Simulation summary

At the DFT (PBEsol) level, zinc-blende ZnSe (F-43m) (+1% biaxial strain in the (111) plane) shows a frequency of the lowest Γ-point optical mode (negative values denote imaginary frequencies) of 204.4 1/cm.

At the r²SCAN+D4, averaged at 300 K level, SiH (Pnma) shows a mean hole effective mass m$_h$* of 0.39 m_e.

According to r²SCAN+rVV10, Ho$_3$SbS$_6$ (R3, #146) has a ΔH$_f$ of -1.84 eV per atom.

According to r2SCAN meta-GGA, TaP (P63/mmc) (on the lattice of VP) has a N(E) within ~0.2 eV of E$_F$ of 0.315 states/eV per atom, a Drude plasma energy ħω_p averaged over directions of 4.488 eV, an ω$_p$ (basal plane) of 4.389 eV, a c-axis Drude plasma frequency of 4.681 eV, a (ρλ)_avg over directions of 14.45 10⁻¹⁶ Ω m² and a basal-plane ρλ of 14.97 10⁻¹⁶ Ω m².

According to DFT (PBE), B2 RuAl has a N(E) within ~0.2 eV of E$_F$ of 0.812 states/eV per atom, an average Fermi velocity of 5.455 10⁵ m/s, a Drude plasma energy ħω_p averaged over directions of 7.677 eV and a (ρλ)_avg over directions of 5.650 10⁻¹⁶ Ω m².

According to DFT (PBEsol), α-GeTe (R3m, #160) ((11-20) plane strained biaxially by +3%, remaining dimensions unchanged) has a frequency of the lowest Γ-point optical mode (negative values denote imaginary frequencies) of 77.37 1/cm.

At the PBEsol+DMFT at 600 K, paramagnetic level, Ac$_2$CuO$_4$ (I4/mmm, #139) (double counting: following, kelvin: 600) shows an E$_g$ (DMFT, paramagnetic) of 0.0 eV, a mass enhancement m*/m from DFT+DMFT of 1.0, a Sommerfeld coefficient γ per formula unit from DMFT of 11.1 mJ/(mol K²), a maximum single-axis long-lived local moment of the paramagnetic phase from DMFT of 0.0 μB and a max. local √⟨m_z²⟩ (DMFT) of 0.46 μB.

According to PET-OMat-S (machine-learned potential), B$_2$NAs (P-4m2, #115) (+1% (001) biaxial strain) has an average volume per atom of 9.9 Å^3/atom.

At the PET-MAD, on a structure that it relaxed and DFT didn't level, the TbCoGe$_3$ (131) surface (Cmmm, #65) shows a MLIP adsorption energy E$_{ads}$ of C at the MLIP-relaxed geometry of 2.74 eV, an E$_{ads}$(CH$_3$) from MLIP relaxation of -0.17 eV and an adsorption energy difference E$_{ads}$(C) − E$_{ads}$(CH$_3$) from MLIP relaxations of 2.91 eV.

At the DFT (PBEsol) level, Ni$_3$Si (Pm-3m, #221) shows an average Fermi velocity of 1.681 10⁵ m/s, a Drude plasma energy ħω_p averaged over directions of 1.836 eV and a (ρλ)_avg over directions of 24.49 10⁻¹⁶ Ω m².

According to r2SCAN meta-GGA, ScRu3C (Pm-3m) has a K$_0$ of 253 GPa.

At the DFT (PBEsol) level, Ba3SrN2Br2 (Pm) (remark: doubtful) shows a direction-averaged optical dielectric constant of 5.534 and an orientationally averaged refractive index in the long-wavelength limit of 2.352.

According to r²SCAN+rVV10, Na$_2$PtC$_2$ (P-3m1, #164) has a min ω$_{opt}$(Γ) of 96 1/cm and a highest zone-centre vibrational frequency including the LO shift of 1858 1/cm.

At the DFT (PBE) level, the neutral La vacancy (15-fold site) in La$_2$GeSi (Amm2, #38) (supercell size: 32 atoms) shows an average nearest-neighbor outward relaxation at the defect site of -0.012 Å and a largest displacement magnitude among host-lattice atoms of 0.150 Å.

According to PBEsol+D3(BJ), wurtzite ZnS (+2% (0001) biaxial strain) has a directional harmonic mean hole mass ⟨1/m$_h$*⟩⁻¹ of 0.404 m_e, a strain energy of 7.257 meV/atom and a mean in-plane stress σ$_∥$ (positive = tensile) of 3.105 GPa. In experiments on unstrained ZnS (P63mc), the hole mass is 0.49 m_e (in the basal plane, top).

At the r2SCAN meta-GGA level, Na2ZrSe3 (C2/m) shows a ρ of 4.32 g/cm^3 and a cohesive energy E$_c$ of 4.12 eV per atom.

At the r2SCAN meta-GGA level, Y$_3$Ni$_2$BC$_4$ (I4mm, #107) (NSP calculation) shows an average volume per atom of 12.8 Å^3/atom.

At the DFT (PBEsol) level, wurtzite MgSe (P63mc) shows a G$_{VRH}$ of 14.47 GPa, an isotropic Young's modulus in the Voigt–Reuss–Hill (VRH) scheme of 39.42 GPa, a ΔE relative to the B1 phase of 44.89 meV/atom, an isotropic Poisson ratio (VRH) of 0.362 and a longitudinal wave speed c$_L$ in a polycrystal of 4.518 km s⁻¹.

At the r²SCAN+rVV10 level, Ca$_3$GeSe$_4$ (Pmn2$_1$, #31) shows a ρ of 4.12 g/cm^3, an E$_{hull}$ (compound itself excluded from the hull) of 16 meV/atom and a cohesive energy E$_c$ of 4.49 eV per atom.

At the DFT (PBEsol) level, B2 ZrRu (P = 8 GPa) shows an average volume per atom of 16.3 Å^3/atom. In experiments on ZrRu (Pm-3m) at ambient pressure, the volume is 17.21 Å³/atom (diffraction).

At the G0W0 with the Bethe-Salpeter equation (from r²SCAN) level, KNdSiS$_4$ (P2$_1$, #4) (remark: estimated for the indirect exciton, with the direct one at 4.00 eV; 4f levels left out) shows a calculated G0W0+BSE optical gap of 3.93 eV.

At the PBEsol, Reuss's bound at 300 K level, Zr$_4$Rh$_4$Si$_7$ (I4/mmm, #139) shows a Reuss-averaged bulk modulus at room temperature (PBEsol) of 187.3 GPa.

At the DFT-LDA level, ScAuO2 (P63/mmc) shows a calculated energy gap of 1.76 eV.

According to r²SCAN+rVV10, K2NaScO3 (Cmme) has a net magnetic moment μ of 0.00 μB per atom.

At the r²SCAN+rVV10 level, the Ce$_2$N$_2$Te (001) surface (C2/m, #12) (another termination) (remark: may be polar) shows a surface energy of 0.94 J m⁻².

According to DFT (PBEsol), In$_3$BP$_4$ (P-43m, #215) has an electron effective mass m* of 0.27 m_e.

At the r²SCAN+D3(BJ) level, In$_2$TeSe (R3m, #160) shows a calculated energy gap of 0.59 eV.

According to HSE06 hybrid DFT, TlCaF$_3$ (P4/nmm, #129) has an average volume per atom of 18.3 Å^3/atom.

According to r2SCAN meta-GGA, TiNbO$_3$N (Imm2, #44) has a net magnetic moment μ of 0.00 μB per atom.

According to r2SCAN meta-GGA, Na$_2$SrCdAs$_2$ (Pmc2$_1$, #26) has a net magnetic moment μ of 0.00 μB per atom.

According to GFN1-xTB (tight binding), Al3PAs2 (P3m1) (+1% biaxial strain in the (10-10) plane) has a strain energy of 1.622 meV/atom and a mean in-plane stress σ$_∥$ (positive = tensile) of 1.194 GPa.

At the r2SCAN meta-GGA level, EuIrZn2Sb (I4mm) shows a ρ of 9.36 g/cm^3, a cohesive energy E$_c$ of 3.44 eV per atom and an electronic density of states at the Fermi level N(E$_F$) of 0.62 per eV per atom.